Simulation summary

Compound  Symmetry  Case  Functional  Remark  Result  observed
rhombohedral Ni1 O8 S2 Sr1  #148  -  r2SCAN+U  -  heat capacity at 50 K and constant volume 36 J/(mol K); heat capacity at 100 K and constant volume 92 J/(mol K); heat capacity at 200 K and constant volume 157 J/(mol K); heat capacity at 298 K and constant volume 197 J/(mol K); heat capacity at 600 K and constant volume 257 J/(mol K); heat capacity at 1000 K and constant volume 282 J/(mol K)  -
tetragonal Dy11 In6 Si4  #139  -  r²SCAN  -  E_hull 0.0 meV atom⁻¹; DOS at EF 0.45 per eV per atom; bare linear specific-heat coefficient γb 22.3 mJ/(mol K²); mass per unit volume 8.13 g/cm3  -
tetragonal C1 Fe1 Ga1 Y2  #123  -  r²SCAN  -  E_hull 30 meV atom⁻¹; E_coh 5.14 eV/atom; DOS at EF 0.42 per eV per atom; bare linear specific-heat coefficient γb 4.90 mJ/(mol K²); mass per unit volume 5.62 g/cm3  -
Sc6PtGe2Se3  C2/m  -  r²SCAN  -  E_hull 88 meV atom⁻¹; E_coh 5.18 eV/atom; DOS at EF 0.44 per eV per atom; bare linear specific-heat coefficient γb 12.5 mJ/(mol K²); mass per unit volume 5.64 g/cm3; formation energy with SOC -1.412 eV/atom  -
amorphous Sn13Sb6Ge5Se76  -  -  r2SCAN+rVV10  a learned potential made the glass  vibrational entropy at 300 K 5.22 k_B per atom; zero-point vibrational energy (ZPVE) 24.5 meV atom⁻¹  -
hexagonal B1 Ni4 Y1  #191  -  PBEsol+DMFT at 600 K with a fixed double counting, paramagnetic  -  DMFT gap in the paramagnetic phase 0.0 eV; mass enhancement m*/m from DFT+DMFT 1.31; electronic specific heat coefficient γ per formula unit from dynamical mean-field theory 6.2 mJ/(mol K²); largest unscreened (instantaneous) local moment along one axis within DMFT 1.03 Bohr magnetons; DMFT long-time local moment along one axis in the paramagnetic state, maximum over sites 0.09 Bohr magnetons  band gap = 0 eV (a metal, no gap), Sommerfeld coefficient = 14.1 mJ/(mol K²) (at a low temperature, from the heat capacity)
K2AcNp3O12  R-3m  -  r²SCAN  -  E_hull 41 meV atom⁻¹; E_coh 5.84 eV/atom; DOS at EF 0.79 per eV per atom; bare linear specific-heat coefficient γb 33.7 mJ/(mol K²); mass per unit volume 6.44 g/cm3; formation energy with SOC -2.975 eV/atom  -
Pb4S3Se  P4/mmm  -  PBEsol  -  frequency of the lowest Γ-point optical mode (negative values denote imaginary frequencies) 30.16 cm^-1; directionally averaged linear coefficient of thermal expansion (CTE) at 300 K 20.41 10⁻⁶/K; linear thermal expansion coefficient perpendicular to the c axis at 300 K 17.38 10⁻⁶/K; linear expansion coefficient α∥c at 300 K 26.47 10⁻⁶/K; mode-averaged Grüneisen parameter at T = 300 K 2.346; CP(T = 300 K) 202.48 J/(mol K)  -
SrPd5Ge3  Cmcm  -  r²SCAN  -  E_hull 27 meV atom⁻¹; E_coh 4.40 eV/atom; DOS at EF 0.40 per eV per atom; bare linear specific-heat coefficient γb 8.37 mJ/(mol K²); mass per unit volume 8.42 g/cm3  -
orthorhombic Ag1 Ga3 Sr2  #69  -  r²SCAN  -  E_hull 43 meV atom⁻¹; E_coh 2.98 eV/atom; DOS at EF 0.43 per eV per atom; bare linear specific-heat coefficient γb 6.12 mJ/(mol K²); mass per unit volume 5.30 g/cm3  -
Mg3Pd2Pt  P-3m1  -  r²SCAN  -  E_hull 3 meV atom⁻¹; E_coh 3.96 eV/atom; DOS at EF 0.33 per eV per atom; bare linear specific-heat coefficient γb 4.68 mJ/(mol K²); mass per unit volume 8.54 g/cm3; formation energy with SOC -0.772 eV/atom  -
monoclinic Al6 Co1 Mo1 W1  #3  -  PBEsol+DMFT  -  Sommerfeld coefficient γ 13.599 mJ/(mol K²)  -
rhombohedral Al1 Cd1 S1 Sb1  #160  -  PBEsol  -  frequency of the lowest Γ-point optical mode (negative values denote imaginary frequencies) 46.56 cm^-1; directionally averaged linear coefficient of thermal expansion (CTE) at 300 K 6.170 10⁻⁶/K; mode-averaged Grüneisen parameter at T = 300 K 0.716; CP(T = 300 K) 91.96 J/(mol K); entropy at 298.15 K 138.60 J/(mol K)  -
Heusler ScPd₂Al  #225  -  r²SCAN  -  E_hull 0.0 meV atom⁻¹; E_coh 4.92 eV/atom; DOS at EF 0.46 per eV per atom; bare linear specific-heat coefficient γb 4.36 mJ/(mol K²); mass per unit volume 7.41 g/cm3  -
Y4Ni3Ru  P4/mmm  -  r²SCAN  -  E_hull 31 meV atom⁻¹; E_coh 4.92 eV/atom; DOS at EF 0.48 per eV per atom; bare linear specific-heat coefficient γb 9.04 mJ/(mol K²); mass per unit volume 6.83 g/cm3  -
orthorhombic B4 V3  #71  -  PBEsol+DMFT  -  Sommerfeld coefficient γ 7.903 mJ/(mol K²)  -
Mo2C  Pbcn  -  r2SCAN with the coupling to phonons  -  γ (r2SCAN, with SOC correction if any) 6.40 mJ/(mol K²)  Sommerfeld coefficient = 6.81 mJ/(mol K²) (α-Mo2C, orthorhombic, carbon ordered)
6H-Ba₃EuRu₂O₉  -  -  r²SCAN  -  E_hull 0.0 meV atom⁻¹; E_coh 5.48 eV/atom; DOS at EF 0.37 per eV per atom; bare linear specific-heat coefficient γb 13.1 mJ/(mol K²); mass per unit volume 6.71 g/cm3  -
tetragonal Co1 Ta2  #140  -  PBEsol+DMFT  -  Sommerfeld coefficient γ 5.763 mJ/(mol K²)  -
rhombohedral Fe4 Ni1 O8 Zn1  #160  -  r2SCAN+U  -  heat capacity at 50 K and constant volume 27 J/(mol K); heat capacity at 100 K and constant volume 94 J/(mol K); heat capacity at 200 K and constant volume 210 J/(mol K); heat capacity at 298 K and constant volume 269 J/(mol K); heat capacity at 600 K and constant volume 325 J/(mol K); heat capacity at 1000 K and constant volume 340 J/(mol K)  -
TiPdNiGa  F-43m  -  PBEsol  -  frequency of the lowest Γ-point optical mode (negative values denote imaginary frequencies) 89.85 cm^-1; directionally averaged linear coefficient of thermal expansion (CTE) at 300 K 13.62 10⁻⁶/K; mode-averaged Grüneisen parameter at T = 300 K 2.478; CP(T = 300 K) 99.92 J/(mol K); entropy at 298.15 K 150.04 J/(mol K)  -
monoclinic Ga1 In4 Sn4  #10  -  r²SCAN  -  E_hull 83 meV atom⁻¹; E_coh 2.75 eV/atom; DOS at EF 0.51 per eV per atom; bare linear specific-heat coefficient γb 10.71 mJ/(mol K²); mass per unit volume 7.09 g/cm3; formation energy with SOC 0.081 eV/atom  -
Co1 Hf2 Ni6  -  (001) thin film, ca. 12 Å thick, in the ordered crystal's own setting  PBEsol+DMFT  -  Sommerfeld coefficient γ 38.718 mJ/(mol K²)  -
W2IrPt  P4/mmm  -  r²SCAN  -  entropy at 298.15 K 144.32 J/(mol K)  -